Calculated properties

CaLaAgF6 in P3 by r2SCAN meta-GGA → phonon cut-off frequency ν_max 426 cm-1, highest long-wavelength LO phonon frequency ωLO 426 cm-1, phonon band center 220 cm-1, Debye temp. (from avg. phonon frequency) 421 K, largest frequency gap in the phonon band structure 0 cm-1, energy of zero-point lattice vibrations 40.9 meV atom⁻¹
Sc4MgIr5 in P4/mmm, #123 by r2SCAN meta-GGA → N(EF) with SOC 0.22 per eV per atom, cohesive energy Ec including the spin-orbit interaction 5.94 eV per atom
CaLa2F8 in C2/m, #12 by r2SCAN meta-GGA (remark: without LO-TO splitting) → highest-frequency Γ mode without LO–TO splitting 423 cm-1
CoNi5S8 in F-43m, #216 by WC → electronic DOS in a window of about ±0.4 eV centered on the Fermi energy 0.593 states/eV per atom
Cs2CaSnI6 (110) in P21/c, #14 by r²SCAN+rVV10 → surface energy 0.3 J/m²
Cu3Sn in P63/mmc, #194, strained +0.75% in shear between [1-100] and [11-20] by PET-OMAD-S (machine-learned potential) → lowest ω_opt(Γ) (< 0 if imaginary) 53.82 cm-1
Y8Ge5Sb in I-4, #82 by r2SCAN meta-GGA → magnetic moment per atom 0.1 Bohr magnetons per atom
Cs2ZrO3 in Cmcm, #63, at 300 kelvin by r2SCAN meta-GGA → lattice thermal conductivity κL of an individual 100 nm crystallite along the a axis 0.66 W/(m K), grain-interior phonon thermal conductivity parallel to b at 100 nm grain size 0.90 W/(m K), κL ∥ c (within one 100 nm grain) 3.1 W/(m K)
La2CuAuAl6 in P4mm, #99 by r2SCAN meta-GGA → N_5d(EF) of La in states/(eV·La atom) 0.43, N_4f(EF) of La in states/(eV·La atom) 0.054, N_3d(EF) of Cu in states/(eV·Cu atom) 0.053, N_5d(EF) of Au in states/(eV·Au atom) 0.051, N_3p(EF) of Al in states/(eV·Al atom) 0.18
W2CoPt in I4/mmm, #139 by r2SCAN meta-GGA → Drude plasma energy ħΩ_p 5.28 eV, r.m.s. Fermi speed 5.05 ×10⁵ m/s, interconnect figure of merit ρλ 10.9 ×10⁻¹⁶ Ω m², plasma frequency along the direction where it is lowest 3.93 eV, ωp,max 5.84 eV, resistivity–mean free path product along the best axis 8.97 ×10⁻¹⁶ Ω m²
CuScO3 in Pnma, #62 by r²SCAN+U+rVV10 → maximum local moment m_max 0.90 μB, μ0M 0.00 T, lowest energy among non-FM spin configurations, referenced to FM -226 meV per magnetic atom
Zr2PdAl3 in R-3m, #166, +1.5% uniaxial deformation along [1-100] by HSE06 hybrid DFT → average volume per atom 17 Å³/atom
LaMg2VN4 in Pmn21, #31, at 300 kelvin by r2SCAN meta-GGA → κL along a 9.9 W/(m K), lattice thermal conductivity κl in the b direction 4.9 W/(m K), lattice thermal conductivity along the c axis 7.2 W/(m K)
Na3NiMn3S8 in R-3m, #166 by r2SCAN meta-GGA → absolute value of eQV_zz/h at the nickel nucleus 12.7 MHz, highest pure quadrupole resonance frequency of nickel 6.42 MHz, electric field gradient Vzz at Mn 1.48 ×10²¹ V/m², η of the EFG at Mn 0.46, absolute value of eQV_zz/h at the manganese nucleus 11.8 MHz, highest pure quadrupole resonance frequency of manganese 3.41 MHz
Tb4SiBr6 in Pbam, #55 by r²SCAN+rVV10 → average volume per atom 33 Å³/atom; vs observed: volume = 33.25 Å³/atom (293 K, diffraction)
InSb(100)/PbBrF(001) stack by r²SCAN+rVV10 → work of separation per unit area 0.20 J/m², shortest interfacial contact distance 3.32 angstrom
Hg2GeTe4 in I-4, #82, temperature: 600, bands: hse06, carriers: electrons, doping: 19 by perturbation theory (r²SCAN) → electronic relative permittivity εel provided to AMSET 13.2
glassy Zr0.76Si0.24O1.17N0.55 by r²SCAN+rVV10 (remark: a learned potential made the glass; this method failed its lab check; its conductivities tend to be low) → Allen–Feldman (AF) thermal conductivity at room temperature 0.954 W/(m K), heat diffusivity at room temperature 0.405 mm²/s
Nb2Fe3Ir in R-3m, #166 by r2SCAN meta-GGA → C11 295 GPa, C12 139 GPa, C13 135 GPa, C33 361 GPa, C44 78.4 GPa, C14 12.9 GPa
Rb2NaPuBr5 in Cmc21 by r²SCAN+U → electric field gradient Vzz at Na 0.90 ×10²¹ V/m², η of the EFG at Na 0.66, absolute value of eQV_zz/h at the sodium nucleus 2.27 MHz, highest pure quadrupole resonance frequency of sodium 1.22 MHz
Ba2MgAu6Al in R-3m, #166 by HSE06 hybrid DFT → calculated band gap 0.0 eV
inverse spinel NiFe2O4 in Imma, #74 by r²SCAN+U → lattice vibrational free energy at 50 K 67 meV atom⁻¹, lattice vibrational free energy at 100 K 67 meV atom⁻¹, lattice vibrational free energy at 200 K 60 meV atom⁻¹, lattice vibrational free energy at 298 K 45 meV atom⁻¹, lattice vibrational free energy at 600 K -34 meV atom⁻¹, lattice vibrational free energy at 1000 K -195 meV atom⁻¹
C13H13NO3S in P-1, #2 by r²SCAN+rVV10 → calculated band gap 4.0 eV
CdAlCl4 in P-1, #2 by r²SCAN+rVV10 → electron effective mass along an axis tilted 8 degrees from [01−1] 0.62 m_e, electron effective mass at 8° from the normal to the bc plane 1.0 m_e, electron effective mass along an axis tilted 22 degrees from [011] 1.1 m_e
Sr2Zn(OH)6 in P21/c, #14 by r2SCAN meta-GGA → nearest-neighbour bond length d(O–H) 0.97 angstrom, nearest-neighbour bond length d(Zn–O) 2.03 angstrom, nearest-neighbour bond length d(Sr–O) 2.51 angstrom
Sc4GeAs2S in P2/m, #10 by r2SCAN meta-GGA → interband ε2 averaged over 800–2500 nm 17
Rb2NaHoF6 in I4/m, #87, F_i by HSE06 hybrid DFT (remark: 4f levels left out) → trap level Et − Ev (0/+) 0.43 eV, donor ionization energy (0/+) 8.46 eV, acceptor ionization energy (-/0) 2.45 eV, trap depth Ec − Et (-/0) 6.44 eV
Tl3SbS4 in P-1, #2 by HSE06 hybrid DFT → calculated band gap 2.0 eV
C5H10N2S5 in P-1 by r²SCAN+rVV10 → electron effective mass at 9° from the a axis 1.9 m_e, electron effective mass along an axis tilted 10 degrees from [011] 3.6 m_e, electron effective mass along an axis tilted 19 degrees from [01−1] 5.9 m_e
Ba3Fe2O5Br2 in I213, #199 by r²SCAN with spin–orbit coupling → Fe orbital magnetic moment (spin quantization axis along a) 0.013 μB
C15H8BrCl2FO in Pc, #7 by r²SCAN+rVV10 → effective mass of electrons 8.10 m_e
Rb2KTiOF5 in I4mm, #107 by r2SCAN meta-GGA → band gap Eg neglecting spin-orbit coupling (r2SCAN) 4.67 eV